Computed values

Crystal  Space group  Case  experiment  Functional  Remark  Result
caesium hexafluoroantimonate (CsSbF6)  R-3m  -  CsSbF6 (R-3): volume 18.62 Å³/atom (diffraction)  GGA-PBE  -  volume per atom 21 Å^3/atom
Pb2SnIF5  Cm  -  -  r²SCAN  without LO-TO splitting  highest Γ-point phonon frequency 372 cm⁻¹
AcCuNb2O7 (actinium copper niobium oxide)  Amm2  -  -  HSE  -  calculated bandgap energy 1.0 eV
AgAu2 intermetallic  I4/mmm  -  -  PBEsol with the coupling to phonons  -  linear specific heat coefficient 2.26 mJ/(mol K²)
VZrTi2N4 (vanadium zirconium titanium nitride)  P4/mmm  -  -  TPSS  doubtful: it includes the strain energy of another functional's geometry  formation energy from the elements -1.6 eV/atom
HgCd4S3Se2  R3m  -  -  Stillinger-Weber (force field)  -  shear modulus (VRH average) 33.57 GPa; E_VRH 84.44 GPa; elastic stiffness constant C11 105.6 GPa; elastic stiffness constant C12 35.17 GPa; elastic stiffness constant C13 32.68 GPa; elastic stiffness constant C33 110.3 GPa
Li3CrH3O  Immm  -  -  r²SCAN  -  formation energy from the elements -0.9 eV/atom
osmium(III) iodide (OsI3)  Pmmn  -  -  r2SCAN+rVV10  -  crystallographic density Dx 7.11 g/cm³; E_coh per atom 3.13 eV/atom
Rb2SiF6  Fm-3m  -  formation enthalpy -2838 kJ/mol, or -3.268 eV/atom (single crystal, 298 K)  r²SCAN  -  formation energy from the elements -3.4 eV/atom
CsKAu  Cmcm  -  -  r²SCAN  -  formation energy from the elements -0.2 eV/atom
Cs2PbF6  P-3m1  -  -  GGA-PBE  -  crystallographic density Dx 5.02 g/cm³; energy above the convex hull of competing phases -86 meV per atom; E_coh per atom 3.69 eV/atom
Na2Ba(O2)2  C2/m  -  -  r²SCAN  the crystal is unstable  decomposition energy per O2 released 1.09 eV per molecule
hR3-calcium disilicide  -  +2.4% uniaxial strain along [11-20]  unstrained CaSi2 (3-layer polytype, R-3m): a = 3.825, c = 15.882 Å (powder X-ray diffraction); unstrained CaSi2 (C12, R-3m): density 2.5 g/cm³  GGA-PBEsol  -  c 15.61 Å; crystallographic density Dx 2.405 g/cm³; average nearest-neighbor distance ⟨dNN⟩ 2.623 Å; min. Ca–1NN distance 3.057 Å; maximum distance from Ca to its first-shell neighbors 3.084 Å; mean strain normal to the load axis -0.556 %
Ti2NbCN2  I4mm  -  -  r2SCAN+SOC  -  calculated bandgap energy 0.0 eV
AlB2-type vanadium diboride  -  -  -  GGA-PBEsol  -  N(E) within ~0.2 eV of EF 0.391 states/eV per atom; average band velocity magnitude at EF 5.034 10⁵ m/s; direction-averaged Drude plasma frequency 6.206 eV; Drude ħω_p (ab-plane component) 5.913 eV; c-axis unscreened plasma energy 6.753 eV; ⟨ρλ⟩ (orientational average) 7.029 10⁻¹⁶ Ω m²
FrLaO2 (francium lanthanum oxide)  I-42d  -  -  r²SCAN  -  crystallographic density Dx 6.04 g/cm³; energy above the convex hull of competing phases 79 meV per atom
Hf2Au  I4/mmm  -  volume 20.19 Å³/atom (diffraction)  GGA-PBEsol  -  volume per atom 20 Å^3/atom
manganous fluoride (MnF2)  Fd-3m  -  MnF2 (P42/mnm): formation enthalpy -794.96 kJ/mol (298 K)  GGA-PBE  -  formation energy from the elements -2.2 eV/atom
RbFe2O4 (rubidium iron oxide)  P6322  -  -  r2SCAN+U  -  volume per atom 17 Å^3/atom
zinc metaphosphate (ZnP2O6)  Aea2  -  ZnP2O6 (C2/c): volume 11.31 Å³/atom (diffraction)  r²SCAN  -  volume per atom 18 Å^3/atom
Ni2AuSn intermetallic  Fm-3m  -  -  GGA-PBEsol  without LO-TO splitting  highest Γ-point phonon frequency 200 cm⁻¹
In5Cr3O12 (indium chromium oxide)  I213  -  -  r2SCAN+U  -  calculated minimum direct energy gap 1.74 eV
CrNbVO6  Pc  -  -  HSE  -  calculated minimum direct energy gap 2.72 eV; crystallographic density Dx 5.15 g/cm³
LiF  Fm-3m  -2% biaxial strain in the (111) plane  -  GGA-PBEsol  -  softest optical mode frequency at q = 0 (negative if unstable) 341.8 cm⁻¹